Calculated properties

According to r²SCAN, Zr3PbO4F6 in Fm-3m has an αe of 4.26, an electron polaron binding energy Ep of 248 meV, a Fröhlich α (holes) of 3.17, a hole polaron stabilization energy of 181 meV, a m_pol (holes) of 1.7 m_e and an average ħω_LO of 55 meV. According to r²SCAN, the (110) surface of Al12Mo in Im-3 (half a layer of Al termination above 2 Al and 2 Al) has a γ_surf of 1.2 J m-2. According to r2SCAN+rVV10, AuCsSb2 in C2/m has a formation energy from the elements of -0.4 eV atom⁻¹. According to vdW-DF3-opt1, YIn2BiTe6 in Cm has a calculated min. direct gap of 0.556 eV. According to r²SCAN, Ga3Al2P4Sb in R3m (-2.25% biaxial strain in the (11-20) plane) has an energy difference ΔE with respect to the unstrained lattice of 12.44 meV atom⁻¹ and a mean in-plane stress σ∥ (positive = tensile) of -3.971 GPa. According to r²SCAN, PdZnF4 in I-4 has an energy above hull (E_hull) of 126 meV atom⁻¹, a cohesive energy Ec of 3.39 eV atom⁻¹ and a calculated density of 5.15 g cm⁻³. At the r²SCAN level, Cu in the Ti matrix shows a change in stacking fault energy per unit solute concentration of -7.668 mJ/m² per at.%, a stacking-fault formation energy per unit area in the pure metal of 349.498 mJ/m² and an excess volume per solute atom of -6.512 Å³. At the r²SCAN level, Al3Ga3Zr2 in Pmmm shows a single-crystal elastic constant C44 of 51.0 GPa, a single-crystal elastic constant C55 of 55.6 GPa and a single-crystal elastic constant C66 of 65.0 GPa. At the r2SCAN + SOC level, free holes in ZrPbO4 in I4_1md shows a S (900 K, doping 1e+18 cm⁻³) of 727 μV K⁻¹, a S (900 K, doping 1e+19 cm⁻³) of 533 μV K⁻¹, a S (900 K, doping 1e+20 cm⁻³) of 337 μV K⁻¹ and a S (900 K, doping 1e+21 cm⁻³) of 161 μV K⁻¹. According to r2SCAN with HSE06 band edges, a thorium antisite on the rubidium site in Mo4ThRb4O16 in C2/c (site (0.11, 0.25, 0.21), multiplicity 8, Wyckoff letter f) (remark: further charges may be stable) has a number of unpaired electrons (q = +3) of 0.00, a number of unpaired electrons (q = +2) of 1, a number of unpaired electrons (q = +1) of 2 and a number of unpaired electrons (q = 0) of 3. According to r²SCAN, Pt3La3Si7 in Amm2 has a mean Bader charge on lanthanum atoms of 1.56 e, a mean Bader charge on platinum atoms of -1.91 e and a mean Bader charge on silicon atoms of 0.15 e. At the r2SCAN+rVV10 level, tetradymite-type Bi2Se2Te (shear strain of +1.2% between the [1-100] and [11-20] directions) shows a calculated bandgap of 1.0 eV. In the lab, unstrained Bi2Se2Te (alloy, R-3m) shows a band gap of 0.25 eV (ARPES at 10-80 K).